orthorhombic As2 K2 Pd1 (Cmcm) by r²SCAN+rVV10 => atomic volume 27.4 Å³ per atom
tetragonal iridium oxide (IrO2) (P42/mnm) by GGA-PBE => net magnetic moment μ 0.00 μ_B/atom
ScTaC2 (I41/amd) by GGA-PBE => computed band gap E_g 0.00 eV
hexagonal Ba4 Be1 O3 Te2 (P63/mmc) by r²SCAN with independent particles and HSE06's gap, at 589 nm => birefringence at 589 nm (if below the direct band gap) 0.005, refractive index at 589 nm (for photon energies below the direct gap) 2.23
LiBC (F-43m) by HSE => computed direct gap E_g^dir 4.95 eV
hexagonal B4 Sc1 Ti1 (P6/mmm) by r²SCAN => r2SCAN electron-phonon resistivity at 300 K in the lowest-resistivity direction 6.75 micro-ohm cm
tetragonal As3 Be2 K1 Mn2 (P4mm) by r²SCAN => ρ_calc 4.15 g/cm³, ΔE vs. competing phases 42 meV atom⁻¹, cohesive energy (E_coh) 3.36 eV/atom
cubic Cu1 Li2 Sb1 (F-43m), uniaxially strained by +2% along [111], zero transverse strain by GGA-PBEsol => mean nearest-neighbor separation 2.712 Å, shortest Cu–neighbor distance in the first coordination shell 2.710 Å, longest center-to-vertex distance in the Cu coordination polyhedron 2.773 Å
orthorhombic K1 O4 V2 (Pmmn) by r²SCAN => ρ_calc 3.62 g/cm³, ΔE vs. competing phases 25 meV atom⁻¹, cohesive energy (E_coh) 5.62 eV/atom, DOS at E_F 0.17 per eV per atom
hexagonal zinc selenide by MS2 => electron band mass 0.12 m_0 [measured: ZnSe (phase not stated): electron mass 0.16 m_e (4.2 K, photoluminescence)]
tetragonal Se1 Te1 Zn2 (P-4m2), [001] axis strained uniaxially by +1% by GGA-PBEsol => computed E_g^dir 0.886 eV [measured: unstrained ZnSe0.5Te0.5 (alloy, F-43m): band gap 2.12 eV]
CdPt (P-6m2) by GGA-PBEsol => atomic volume 16.8 Å³ per atom
hafnium tin carbide MAX phase (P63/mmc) by r²SCAN+rVV10 => ρ_calc 11.80 g/cm³, ΔE vs. competing phases -23 meV atom⁻¹, cohesive energy (E_coh) 7.01 eV/atom, DOS at E_F 0.37 per eV per atom [measured: density 11.8 g/cm³ (theoretical density from lattice parameters)]
trigonal silver aluminium sulfide (AgAlS2) (P3m1), [0001] axis strained uniaxially by -0.75% by GW (G0W0 from PBE) => computed E_g^dir 2.994 eV [measured: unstrained AgAlS2 (I-42d): band gap 3.19 eV (single crystal, 300 K, thermoreflectance)]
tetragonal Ag2 Al1 Ti1 (P4mm) by EAM (force field) => lowest q = 0 optical phonon frequency ν_opt (minus sign if imaginary) 80.57 cm⁻¹
cubic Bi1 O3 Rb2 Tl1 (P213) by r²SCAN+rVV10 => ρ_calc 6.45 g/cm³, ΔE vs. competing phases -22 meV atom⁻¹, cohesive energy (E_coh) 3.52 eV/atom